crystal & symmetry & case & theory & remark & result & lab value \\
\hline
Hf4S5Te3 & P3m1 & - & rVV10 & - & elastic stiffness c33 40.06 GPa; elastic stiffness c44 7.37 GPa; VRH Poisson's ratio 0.271 & - \\
Ni2Mn3RhFe2 & R3m, No. 160 & - & r2SCAN & doubtful & formation energy 0.1 eV per atom & - \\
UAgK2Se4 & P2/m, No. 10 & - & r2SCAN+rVV10 & - & atomic volume 28 Å^3/atom & - \\
B11 TiAg & P4/nmm & +1.6% uniaxial strain along [110] & EAM (force field) & - & atomic volume 18 Å^3/atom & unstrained TiAg (P4/mmm): volume = 17.17 Å³/atom (diffraction) \\
ScPdSb(110)/LuVO4(100) interface & - & - & r2SCAN+rVV10 & - & W_sep 1.47 J m⁻²; minimum interfacial distance 2.01 Å; interface dipole -0.637 eV & - \\
Al3CuRu2 & Cmmm, No. 65 & - & r2SCAN & - & dimensionless electron–phonon coupling λel-ph 0.353; mean free path le of conduction electrons at 300 K 14.36 nm & - \\
CdCa2As2 & Cmc2_1, No. 36 & - & HSE06+D3 & - & net spin moment 0.0 μ_B/atom & - \\
RhZrLiGe & F-43m, No. 216 & - & PBEsol & - & VRH Poisson's ratio 0.294; speed of sound (longitudinal, polycrystalline) 5.625 km/s; polycrystalline shear wave velocity 3.037 km/s; θD from elastic constants 411.2 K & - \\
AgCu7(110) surface & Pmmm, No. 47 & - & r2SCAN & - & surface energy γ 1.4 J m⁻² & - \\
bixbyite yttrium(III) oxide & - & platinum in an interstitial position, optimal growth conditions for forming the defect & r2SCAN with HSE06 band edges & further charges may be stable & ΔHf (EF = E_VBM + Eg/2) 4.11 eV & - \\
InPt3La2Ge4 & P-4m2, No. 115 & neutral lanthanum-on-platinum antisite defect (4-fold site), pure-element reservoirs, 30-atom supercell & AM05 & doubtful: it includes the strain energy of another functional's geometry & ΔEf 1.8 eV & - \\
WLi4O5 & P-1, No. 2 & - & r2SCAN & - & electron DOS effective mass 7.7 mₑ; effective density of states in the conduction band at 300 K 5.4e+20 cm⁻³; energy separation to the next conduction band 0.10 eV; effective mass of a hole (m*h) 4.0 mₑ; m*_DOS,h 9.2 mₑ; effective density of states at the valence band edge at 300 K 7e+20 cm⁻³ & - \\
CdI2-type manganese diiodide & - & - & r2SCAN+U+rVV10 & - & mean phonon frequency ⟨ω⟩ for Mn atoms 127 cm⁻¹; mean phonon frequency ⟨ω⟩ for I atoms 82 cm⁻¹ & - \\
AlGaPAs & P3m1, No. 156 & (0001) plane strained biaxially by -1.5% & PBEsol+D3(BJ) & - & electron band mass 0.25 mₑ & - \\
Mg2AgAu2 & C2/m & - & r2SCAN & - & plasma energy ħω_p 7.58 eV; root mean square (RMS) electron velocity on the Fermi surface 12.2 ×10⁵ m/s; resistivity–mean free path product (ρλ) 10.8 ×10⁻¹⁶ Ω m²; ωp,min 6.88 eV; plasma frequency along the direction where it is highest 8.12 eV; ρ × λ (best axis) 9.73 ×10⁻¹⁶ Ω m² & - \\
Ga2ZnLa8 & C2/m, No. 12 & - & r2SCAN & - & nearest-neighbour bond length d(La–Zn) 3.12 Å; nearest-neighbour bond length d(La–Ga) 3.14 Å & - \\